- orthorhombic Cs2O3Zr (space group Cmcm): r²SCAN+rVV10 compression modulus 33 GPa
- rhombohedral AlAs5BGa3 (space group R3m): r2SCAN meta-GGA compression modulus 79 GPa
- orthorhombic NbW3 (space group Immm): r2SCAN meta-GGA compression modulus 281 GPa
- rhombohedral I2OZr (space group R3m): rev-vdW-DF2 compression modulus 45 GPa
- calcite-type CO3Zn: vdW-DF2 compression modulus 108 GPa [experimental value: bulk modulus = 124 GPa (compression equation of state)]
- orthorhombic Au2Se4SiSr (space group I222): r²SCAN+rVV10 compression modulus 34 GPa
- tetragonal Cs2HgS2 (space group I4/mmm): GGA-PBEsol compression modulus 14 GPa
- tetragonal As2BaNiTi (space group I-4m2): r2SCAN meta-GGA compression modulus 69 GPa
- orthorhombic BCoMo (space group Pnma): r2SCAN meta-GGA compression modulus 329 GPa
- rhombohedral Mo6N2NiZn3 (space group R32): r2SCAN meta-GGA compression modulus 252 GPa
- C12H6Li2O4 (space group P21/c): r²SCAN+rVV10 compression modulus 34 GPa
- trigonal CNPt2V4 (space group P-3m1): r2SCAN meta-GGA compression modulus 249 GPa
- tetragonal AsFeLi (space group P4/nmm): GGA-PBEsol compression modulus 70 GPa [experimental value: bulk modulus = 57.3 GPa (powder, X-ray diffraction in a helium-loaded diamond anvil cell)]
- trigonal Hf2N2S (space group P-3m1): r2SCAN meta-GGA compression modulus 178 GPa
- Sc4S (space group R-3m): r2SCAN meta-GGA compression modulus 65 GPa
- monoclinic BaMgO6WY (space group Cm): MACE-MPA-0 (machine-learned potential) compression modulus 121 GPa
- tetragonal Ga2La3Zn (space group P4/mmm): r2SCAN meta-GGA compression modulus 53 GPa
- rock-salt CaTe (space group Fm-3m): r²SCAN+rVV10 compression modulus 42 GPa [experimental value: bulk modulus = 42 GPa (powder)]
- tetragonal ordered Mg0.5Cd2.5Zn2Sn (space group I4/mmm): PET-OMAD-S (machine-learned potential) compression modulus 61 GPa
- tetragonal CoMn4V3 (space group P4/mmm): r2SCAN meta-GGA compression modulus 114 GPa
- strontianite (CO3Sr) (space group Pnma): PBEsol, Reuss's bound at 300 K, on the crystal relaxed again in that compression modulus 55 GPa [experimental value: bulk modulus = 64 GPa (Brillouin scattering)]
- trigonal Cu3Ga2Pd4 (space group P-3m1): r2SCAN meta-GGA compression modulus 171 GPa
- tetragonal Cu2PdZn (space group P4/mmm): r2SCAN meta-GGA compression modulus 160 GPa
- tetragonal ordered Zr0.5Ti1.5CuAu3 (space group I4mm): PET-OMat-S (machine-learned potential) compression modulus 143 GPa
- Ti5MoZn4 (space group P4/mmm): r2SCAN meta-GGA compression modulus 125 GPa
- orthorhombic AsNTi3 (space group Cmcm): r2SCAN meta-GGA compression modulus 185 GPa
- monoclinic InNaO8W2 (space group P2/c): r2SCAN meta-GGA compression modulus 94 GPa
- V6SiC3 (space group P21/m): r2SCAN meta-GGA compression modulus 244 GPa
- rhombohedral Ca2NiSi (space group R3m): r²SCAN+rVV10 compression modulus 34 GPa
- hexagonal Al4Ca3Sn2 (space group P-62m): r2SCAN meta-GGA compression modulus 53 GPa
- monoclinic CdMg2Te3 (space group Cc): r²SCAN+rVV10 compression modulus 40 GPa
- rhombohedral CoFe3Ta2 (space group R-3m): r2SCAN meta-GGA compression modulus 204 GPa